DFT-PBE run on Cu3Au-type Pt3Mg finished: theoretical band gap Eg = 0.00 eV
DFT-HSE06 run on francium lead fluoride (Fr2PbF4) (Fd-3m) finished: theoretical band gap Eg = 5.45 eV
DFT-HSE06 run on SbCNCl6 (I4) finished: theoretical band gap Eg = 3.12 eV
DFT (LDA) run on gallium aluminum nitride (Ga3AlN4) (P3m1) finished: theoretical band gap Eg = 2.44 eV [experimental value: Ga3AlN4 (alloy, P63mc): band gap 3.95 eV (film, 106 nm, 300 K, spectroscopic ellipsometry)]
DFT-PBEsol run on hafnium tungsten oxide (HfWO5) (Pmm2), +2% biaxial strain in the (001) plane, other dimensions held finished: theoretical band gap Eg = 0.25 eV
HSE06 with spin-orbit coupling run on KI3Cl2 (P2_1/m) finished: theoretical band gap Eg = 2.52 eV
DFT-HSE06 run on In6TeO12 (R-3) finished: theoretical band gap Eg = 2.87 eV
DFT-PBE run on silver chromium sulfide (AgCrS2) (R3m) finished: theoretical band gap Eg = 0.77 eV
DFT-PBE run on Rh-Pd-Al compound RhPd8Al (Cmmm) finished: theoretical band gap Eg = 0.00 eV
DFT-r2SCAN run on lanthanum palladium germanide (LaPd2Ge2) (I4/mmm) finished: theoretical band gap Eg = 0.00 eV [experimental value: band gap 0 eV (a metal, no gap)]
DFT-r2SCAN run on lead tin sulfide (Pb3Sn2S5) (C2/m) (remark: doubtful: the gap is so narrow that the bands may be crossed or inverted) finished: theoretical band gap Eg = 0.11 eV
SCAN run on BaAl2ZrO6 (R32) finished: theoretical band gap Eg = 3.53 eV
DFT-HSE06 run on Na3PO4 (P-43m) finished: theoretical band gap Eg = 5.11 eV
GLLB-SC run on Al2S3 (Cc) finished: theoretical band gap Eg = 5.14 eV [experimental value: Al2S3 (α, P61): band gap 4.1 eV (300 K)]
DFT-r2SCAN run on VW2Ir4Ga (Pmm2) finished: theoretical band gap Eg = 0.00 eV
DFT-HSE06 run on thallium copper oxide (TlCuO) (Cmcm) finished: theoretical band gap Eg = 1.24 eV
DFT-r2SCAN run on bct In, +3% shear strain between [001] and [100] finished: theoretical band gap Eg = 0.00 eV [experimental value: unstrained In (I4/mmm): band gap 0 eV (a metal, no gap)]
DFT-r2SCAN run on Fe2O5As (I4_1/amd) finished: theoretical band gap Eg = 0.00 eV
DFT-PBEsol run on Rh-Cu-Al compound RhCuAl2 (P3m1) finished: theoretical band gap Eg = 0.00 eV
DFT-HSE06 run on LiGeI3 (R-3) finished: theoretical band gap Eg = 3.28 eV
DFT-PBEsol run on GeSiO4 (I-4), -2.4% biaxial strain in the (110) plane finished: theoretical band gap Eg = 4.75 eV
DFT-HSE06 run on CsHg2AlS4 (C2221) finished: theoretical band gap Eg = 2.04 eV
r2SCAN+rVV10 run on thallium zirconium sulfide (Tl2ZrS3) (P2_1/m) finished: theoretical band gap Eg = 1.02 eV
r2SCAN+rVV10 run on Cs5CuI4 (P4/m) finished: theoretical band gap Eg = 2.09 eV